Simulation summary

B1 YN, C_N defect; r2SCAN with HSE06 band edges; transition level above valence band (0/-1): 0.75 eV; transition level below conduction band (0/-1): 0.34 eV
TlHgVCl4 (P21/m); r2SCAN+U+rVV10; sizes of spin moments (with spin-orbit coupling, V): 1.65 μB; net spin moment (with spin-orbit coupling): 2.00 μB per formula unit
wurtzite MgTe, -1.5% (0001) biaxial strain; PBEsol+D3(BJ); volume: 31.7 Å³/atom; vs experiment: unstrained MgTe (P63mc): volume = 32.42 Å³/atom (diffraction)
orthorhombic Mn6O7F5 (Amm2, orthorhombic); r2SCAN+U; mean electron mass: 1.40 m_e
monoclinic Ca2P2S6 (P2_1/c, monoclinic), V_P defect, defect formation energy minimized over growth conditions; r2SCAN with HSE06 band edges; formation energy with Fermi level in mid gap: 1.70 eV
trigonal ZnTlSbCl6 (P312, trigonal), antimony-121 Mössbauer spectra; r2SCAN+rVV10; isomer shift against InSb (Sb): -10.86 mm/s; quadrupole coupling (Sb): -0.35 mm/s; field gradient Vzz (Sb): 0.79 ×10²¹ V/m²; field gradient's asymmetry (Sb): 0.00
tetragonal intermetallic Ti2VPt (P4_2/mmc, tetragonal); r²SCAN; width of hyperbolic range: 0.00 eV; mean interband ε2 from 800 to 2500 nm: 54
monoclinic Ni3Te2Se4 (C2/m, monoclinic), (1 0 0) surface plane, top layer Te, then Ni; r²SCAN; work function: 4.50 eV
orthorhombic intermetallic TiRhCu2Ni2 (Imm2, orthorhombic), (1,1) superlattice; HSE; bulk modulus: 189 GPa
orthorhombic calcium magnesium antimonide Ca2MgSb2 (Cmc2_1, orthorhombic); r2SCAN + spin-orbit coupling (remark: The undoped crystal's own electrons and holes change the coefficient by 10 μV/K or more up to 10¹⁸ per cm³ at 900 K, and the second set's often at heavier doping and lower temperature too. Those values hang on the gap, and on giving electrons and holes the same relaxation time. r2SCAN usually makes a gap too narrow. HSE06 gives these bands a gap of 0.85 eV); undoped Seebeck coefficient (600 K): -113 μV/K; undoped Seebeck coefficient (900 K): -111 μV/K
Na2Te (111) [Fm-3m] with a Mg (0001) [P6_3/mmc] overlayer; r2SCAN+rVV10 (remark: this method failed a lab check: work of separation); work of separation: 0.294 J/m²
tetragonal intermetallic In4AgAl3 (P4/mmm, tetragonal); PET-MAD-S 1.6 (machine-learned potential); elastic constant C44: 10.16 GPa; Poisson's ratio (Hill average): 0.435; longitudinal speed of sound in a polycrystal: 3.190 km/s; transverse speed of sound in a polycrystal: 1.079 km/s; elastic Debye temperature: 133.4 K
film of NiTiO3 (0001) [R-3] on MgBr2 (0001) [P-3m1]; r2SCAN+rVV10 with HSE06 band edges; valence offset (film less substrate): 1.68 eV; conduction offset (film less substrate): 0.386 eV
C18H26 (P-1); r2SCAN+rVV10; hole mass (at 17° from the normal to the ab plane): 1.6 m_e; hole mass (at 21° from [1−1−1]): 2.3 m_e; hole mass (at 9° from a): 10 m_e
orthorhombic yttrium tungsten oxide Y2WO6 (P2_12_12_1, orthorhombic), Nb_W defect; r2SCAN with HSE06 band edges; zero phonon line (electron capture at charge 0): 3.74 eV; relaxation energy (electron capture at charge 0): 1.36 eV; mean phonon energy (electron capture at charge 0): 49 meV; lower bound on the Huang Rhys factor (electron capture at charge 0): 27.6; classical barrier to nonradiative capture (electron capture at charge 0): 1.05 eV; emission peak if radiative (electron capture at charge 0): 2.38 eV
ZnScIrPt (F-43m); r²SCAN; phonon-limited resistivity at 300 K: 11.0 μΩ cm